First-principles data

PET-OMAD-S (machine-learned potential) gives tetragonal Al₂NiRh (P4/mmm) a softest optical mode frequency at q = 0 (negative if unstable) of 152.7 cm^-1, a directionally averaged linear coefficient of thermal expansion (CTE) at 300 K of 11.65 10⁻⁶/K, a Grüneisen constant γ at 300 K of 2.025, a constant-pressure heat capacity at 300 K of 91.36 J/(mol K) and a S(298.15 K) of 104.52 J/(mol K).
PBEsol predicts that B2 nickel monoaluminide (NiAl) (Pm-3m) has a directionally averaged linear coefficient of thermal expansion (CTE) at 300 K of 11.73 10⁻⁶/K, a Grüneisen constant γ at 300 K of 1.915, a constant-pressure heat capacity at 300 K of 45.88 J/(mol K) and a S(298.15 K) of 51.22 J/(mol K). When NiAl (Pm-3m) is measured, the linear thermal expansion coefficient is 13.5 10⁻⁶/K (polycrystal, 293 to 473 K, push-rod dilatometry), the heat capacity is 45.9 J/(mol K) (300 K) and the standard entropy is 54.1 J/(mol K) (cubic, 298 K).
PET-OMAD-S (machine-learned potential) predicts that rocksalt scandium antimonide (ScSb) has a directionally averaged linear coefficient of thermal expansion (CTE) at 300 K of 13.38 10⁻⁶/K, a Grüneisen constant γ at 300 K of 1.692, a constant-pressure heat capacity at 300 K of 48.44 J/(mol K) and a S(298.15 K) of 71.32 J/(mol K).
PBEsol predicts that body-centered cubic rubidium (Rb) (at p = 4 GPa) has a constant-pressure heat capacity at 300 K of 25.61 J/(mol K) and a S(298.15 K) of 61.89 J/(mol K). Experimentally, Rb (Im-3m) at ambient pressure has a standard entropy of 76.78 J/(mol K) (298.15 K). Experimentally, Rb (bcc, Im-3m) at ambient pressure has a heat capacity of 31.06 J/(mol K) (298 K).
PET-OMAD-S (machine-learned potential) predicts that antiperovskite Sc3AlC (Pm-3m) has a softest optical mode frequency at q = 0 (negative if unstable) of 182.2 cm^-1, a directionally averaged linear coefficient of thermal expansion (CTE) at 300 K of 7.799 10⁻⁶/K, a Grüneisen constant γ at 300 K of 1.136, a constant-pressure heat capacity at 300 K of 108.25 J/(mol K) and a S(298.15 K) of 118.65 J/(mol K).
PBEsol predicts that dhcp silver (Ag) (P63/mmc starting geometry) has a S(298.15 K) of 41.65 J/(mol K). Experiment gives Ag (Fm-3m) a standard entropy of 10.2 cal/(mol K) (298 K, heat capacity integration).
PET-OMAD-S (machine-learned potential) predicts that rock-salt NbC (Fm-3m) (at 4 GPa) has a directionally averaged linear coefficient of thermal expansion (CTE) at 300 K of 9.212 10⁻⁶/K, a Grüneisen constant γ at 300 K of 2.749, a constant-pressure heat capacity at 300 K of 38.26 J/(mol K) and a S(298.15 K) of 39.92 J/(mol K). Experiment gives NbC (B1, Fm-3m) at ambient pressure a heat capacity of 36.8 J/(mol K). Experiment gives NbC (Fm-3m) at ambient pressure a linear thermal expansion coefficient of 6.65 10⁻⁶/K (293 to 1373 K) and a standard entropy of 36.401 J/(mol K) (298 K).
PBEsol with the coupling to phonons gives KCo2As2 (I4/mmm) a Sommerfeld coefficient of 5.38 mJ/(mol K²). In the lab, it shows a Sommerfeld coefficient of 6.9 mJ/(mol K²) (below 5 K, from the heat capacity, on a single crystal).
PET-OMAD-S (machine-learned potential) gives cubic Rh₃Ti (Pm-3m) a softest optical mode frequency at q = 0 (negative if unstable) of 168.7 cm^-1, a directionally averaged linear coefficient of thermal expansion (CTE) at 300 K of 8.457 10⁻⁶/K, a Grüneisen constant γ at 300 K of 2.083, a constant-pressure heat capacity at 300 K of 95.20 J/(mol K) and a S(298.15 K) of 121.96 J/(mol K).
PBEsol gives half-Heusler BiCuMg a softest optical mode frequency at q = 0 (negative if unstable) of 142.8 cm^-1, a directionally averaged linear coefficient of thermal expansion (CTE) at 300 K of 16.96 10⁻⁶/K, a Grüneisen constant γ at 300 K of 1.745, a constant-pressure heat capacity at 300 K of 74.16 J/(mol K) and a S(298.15 K) of 116.40 J/(mol K).
PBEsol predicts that Mo6SiGe (Pm-3) has a directionally averaged linear coefficient of thermal expansion (CTE) at 300 K of 6.041 10⁻⁶/K, a Grüneisen constant γ at 300 K of 1.821, a constant-pressure heat capacity at 300 K of 186.16 J/(mol K) and a S(298.15 K) of 214.72 J/(mol K).
r²SCAN+rVV10, harmonic gives monoclinic Zn₂NH₂F₃ (Cm) an upper edge divided by lower edge of the lowest-frequency gap in the r2SCAN phonon spectrum (set to 1 without a gap) of 1.03, a zero-point energy (r2SCAN) of 119.8 meV atom⁻¹ and a DFT (r2SCAN) vibrational entropy at T = 298 K of 168.8 J/(mol K).
PBEsol gives trigonal ZnCdBeTe₃ (P3m1) a S(298.15 K) of 233.64 J/(mol K).
PET-MAD, anharmonic (SCPH), on a structure that the potential relaxed and DFT didn't predicts that orthorhombic KB₂F₇ (Pca2₁) (temperature: 77) has a vibrational free energy at 77 K from SCPH with a machine-learned potential of 78.4 meV atom⁻¹ and a MLP-based SCPH phonon entropy Sph at 77 K of 74 J/(mol K).
PBEsol+DMFT at 600 K predicts that trigonal Ti₆ScCl₁₆ (P-3m1) (double counting: following, kelvin: 600) has a magnetic-ion character at the poorer band edge in DMFT, set to 0 if gapless or if a wide band determines the gap of 0.0 % and an electronic heat capacity coefficient by DMFT of 129 mJ/(mol K²).
a learned potential, quasi-harmonic to first order, at constant pressure, on a structure that the potential relaxed and DFT didn't gives hexagonal Ir₃Zr₅B (P6₃/mcm) a heat capacity at constant pressure at 300 K by a learned potential of 210.6 J/(mol K).
harmonic phonons (r²SCAN+U, with PBE+U's Born charges) gives orthorhombic MoLiF₄ (Cmmm) an ω_upper/ω_lower of the lowest-lying phonon gap (r2SCAN+U, 1 if none) of 1, an E_ZPE (r²SCAN+U) of 53.7 meV atom⁻¹, a r2SCAN+U vibrational entropy S_vib at 298 K of 138.6 J/(mol K) and a vibrational heat capacity Cv at 298 K from r2SCAN+U harmonic phonons of 124.8 J/(mol K).
PET-OMAD-S (machine-learned potential) predicts that cubic molybdenum (Mo) (Im-3m) has a directionally averaged linear coefficient of thermal expansion (CTE) at 300 K of 5.478 10⁻⁶/K, a Grüneisen constant γ at 300 K of 1.687, a constant-pressure heat capacity at 300 K of 23.44 J/(mol K) and a S(298.15 K) of 29.01 J/(mol K). When it is measured, the linear thermal expansion coefficient is 4.9 10⁻⁶/K (fiber), the Grüneisen parameter is 1.57 (293 K, from expansion), the heat capacity is 24.06 J/(mol K) (298 K) and the standard entropy is 28.7 J/(mol K) (298.15 K, evaluated compilation).
r²SCAN, quasi-harmonic to first order, at constant pressure, with the electrons' part, if any predicts that cubic Mg₂KCsF₆ (Pm-3m) has a r2SCAN isobaric heat capacity at 300 K of 227 J/(mol K).
PBEsol predicts that CuPt-ordered InGaP2 (R3m) has a softest optical mode frequency at q = 0 (negative if unstable) of 63.06 cm^-1, a directionally averaged linear coefficient of thermal expansion (CTE) at 300 K of 5.248 10⁻⁶/K, a linear thermal expansion coefficient perpendicular to the c axis at 300 K of 5.538 10⁻⁶/K, a linear thermal expansivity along c at 300 K of 4.667 10⁻⁶/K, a Grüneisen constant γ at 300 K of 0.707 and a constant-pressure heat capacity at 300 K of 89.44 J/(mol K).
PET-OMAD-S (machine-learned potential) gives monoclinic Lu₂YNa₃S₆ (C2/m) a directionally averaged linear coefficient of thermal expansion (CTE) at 300 K of 5.382 10⁻⁶/K, a Grüneisen constant γ at 300 K of 0.385, a constant-pressure heat capacity at 300 K of 282.4 J/(mol K) and a S(298.15 K) of 401.8 J/(mol K).
PBEsol predicts that B2 InY has a directionally averaged linear coefficient of thermal expansion (CTE) at 300 K of 15.03 10⁻⁶/K, a Grüneisen constant γ at 300 K of 1.790, a constant-pressure heat capacity at 300 K of 50.54 J/(mol K) and a S(298.15 K) of 87.92 J/(mol K).
r²SCAN, harmonic, at constant volume gives hexagonal Au₂Nb (P6/mmm) (element: Au) an isochoric heat capacity at 298 K from r2SCAN harmonic lattice dynamics of 72.3 J/(mol K).
PBEsol gives InGaPAs (R3m) a softest optical mode frequency at q = 0 (negative if unstable) of 54.36 cm^-1, a directionally averaged linear coefficient of thermal expansion (CTE) at 300 K of 5.684 10⁻⁶/K, a linear thermal expansion coefficient perpendicular to the c axis at 300 K of 5.794 10⁻⁶/K, a linear thermal expansivity along c at 300 K of 5.464 10⁻⁶/K, a Grüneisen constant γ at 300 K of 0.726 and a constant-pressure heat capacity at 300 K of 91.96 J/(mol K).